First-principles data

- rhombohedral NaTaO₃ (No. 148): HSE06 calculated Eg^dir 6.40 eV, calculated energy gap including spin-orbit interaction 6.34 eV [expt.: NaTaO3 (perovskite, Pnma): band gap = 4.0 eV (powder, solid-state synthesis at 850 °C), band gap = 4.0 eV (powder, diffuse reflectance)]
- AcPtP (P213), (100) surface: r2SCAN surface formation energy 0.98 J/m^2
- orthorhombic YMnPd (No. 74): r2SCAN calculated density 7.24 g/cc, cohesive energy (E_coh) 4.35 eV/atom, DOS(EF) 0.754 per eV per atom
- hexagonal BiTeCl (No. 186), nanosheet, 2-layer stack: r2SCAN+D3(BJ) cleavage energy Ecl 0.31 J/m^2
- rock-salt LaS (No. 225), (001) in-plane biaxial strain of -1.6%: r2SCAN lowest zone-center optical phonon frequency (negative if imaginary) 254.1 cm^-1, e-ph resistivity at room temperature (I ∥ ab) 15.67 micro-ohm cm, phonon contribution to the c-axis resistivity at room temperature 18.05 micro-ohm cm, λep 0.423, mean free path le of conduction electrons at room temperature 7.125 nm [expt.: unstrained LaS (Fm-3m): resistivity = 25 μΩ cm (295 K)]
- hexagonal Mo₂AsN (No. 187): PBE (remark: doubtful: it includes the strain energy of another functional's geometry) ΔHf -0.18 eV/atom
- rhombohedral CaEuNH (No. 166): BEEF-vdW (remark: the magnetic order is undecided) max. atomic moment 6.63 μB, magnetisation μ0M 1.19 T, energetic preference for ferromagnetism over the lowest-lying alternative ordering 0.0 meV per magnetic atom
- CuBr–10% CuI solid solution with 10^17.9 cm⁻³ Li doping, grown at 200 °C (anion share 0.95): HSE (33% exact exchange) with PBEsol spin-orbit and vibrational edge shifts acceptor level measured from the valence-band edge 0.229 eV
- trigonal AlBNP (No. 156), [11̄00] axis strained uniaxially by -0.5%: PET-MAD-S 1.6+D3(BJ) (machine-learned potential) lowest zone-center optical phonon frequency (negative if imaginary) 196.7 cm^-1
- orthorhombic CaLuInO₄ (No. 74): r2SCAN calculated Eg^dir 3.00 eV
- AlB2-type YB₂ (No. 191), [112̄0] axis strained uniaxially by +2%: PBEsol lowest zone-center optical phonon frequency (negative if imaginary) 353.2 cm^-1, λep 0.384, mean free path le of conduction electrons at room temperature 9.777 nm
- BaNb2V2O10 (R-3m): r2SCAN (remark: the magnetic order is undecided) magnetization M 0.13 Bohr magnetons per atom
- monoclinic Rb₃BiBr₆ (No. 14): r2SCAN+rVV10 calculated density 4.08 g/cc, decomposition energy (negative if stable) 23 meV atom⁻¹, cohesive energy (E_coh) 2.94 eV/atom [expt.: Rb3BiBr6 (phase not stated): density = 4.19 g/cm³ (single crystal)]
- tetragonal RuIrBeB₂ (No. 107): r2SCAN+rVV10 magnetization M 0.00 Bohr magnetons per atom
- tetragonal Rb₃Tl₂Cl₅ (No. 123): DD-RSH-CAM with spin-orbit coupling calculated electronic band gap 4.63 eV
- CsCl-type RuAl: PW91 near-Fermi-level density of states (DOS, window half-width ≈ 0.2 eV) 0.808 states/eV per atom, mean Fermi velocity ⟨vF⟩ 5.469 10⁵ m/s, arithmetic mean of the Voigt and Reuss shear moduli 105.4 GPa, E_Hill 270.0 GPa, C11 318.4 GPa, C12 148.8 GPa [expt.: shear modulus = 106 GPa (polycrystal, experimental column of Table 8), Young's modulus = 267 GPa (B2)]
- trigonal KLaHg₂Se₄ (No. 164): r2SCAN+rVV10 V/N 30.4 Å³ per atom
- Fe2GaAl3 (P4mm), no spin: r2SCAN V/N 12.5 Å³ per atom
- tetragonal CaGaC (No. 129): SevenNet-l3i5 (machine-learned potential) lowest zone-center optical phonon frequency (negative if imaginary) 77.11 cm^-1
- orthorhombic VCo₅PdPt (No. 38): r2SCAN calculated density 11.00 g/cc, decomposition energy (negative if stable) 65 meV atom⁻¹, cohesive energy (E_coh) 4.88 eV/atom, DOS(EF) 0.49 per eV per atom
- cubic Sc₃InO (No. 221): r2SCAN r2SCAN electron-phonon resistivity at room temperature in the lowest-resistivity direction 33.18 micro-ohm cm, ratio of the largest to the smallest principal resistivity calculated with r2SCAN 1, phonon contribution to the electrical resistivity at 77 K (Ziman formula) 3.17 micro-ohm cm, temperature coefficient of resistivity (TCR) due to electron-phonon scattering at room temperature, calculated with r2SCAN 0.40 % per K, Drude momentum relaxation time at room temperature calculated with r²SCAN 12.4 fs, plasma energy ħω_p (r2SCAN) 3.44 eV
- brucite MgH₂O₂: GW (G0W0 from PBE) calculated direct gap Eg,dir 7.616 eV
- cubic ScMgIr₂ (No. 225): r2SCAN calculated density 12.03 g/cc, cohesive energy (E_coh) 5.76 eV/atom, DOS(EF) 0.40 per eV per atom
- tetragonal MgIn₂S₄ (No. 82): HSE06 calculated electronic band gap 3.03 eV
- monoclinic TiTeO₄ (No. 15): r2SCAN+D4 calculated density 5.53 g/cc
- trigonal BeB₂N₂ (No. 156): r2SCAN V/N 6.5 Å³ per atom
- hexagonal InCu₂Sb (No. 187): PET-MAD-S 1.6 (machine-learned potential) (remark: without LO-TO splitting) highest phonon wavenumber at q = 0 (without LO–TO splitting) 219 cm^-1
- orthorhombic ScOF (No. 70): r2SCAN calculated density 3.60 g/cc, decomposition energy (negative if stable) 79 meV atom⁻¹, cohesive energy (E_coh) 6.58 eV/atom
- NaCl-type SnSe: PBEsol V/N 26.3 Å³ per atom [expt.: volume = 27.27 Å³/atom (diffraction)]
- Au3Mg (Pm-3m): PBEsol compression modulus 135 GPa
- rhombohedral ordered In₀.₅Al₀.₅Sb (No. 160), external pressure of 8 GPa: PBEsol lowest zone-center optical phonon frequency (negative if imaginary) 14.45 cm^-1
- (110)-oriented tetragonal BaPtSi₃ surface (No. 107): PBE electron work function 3.51 eV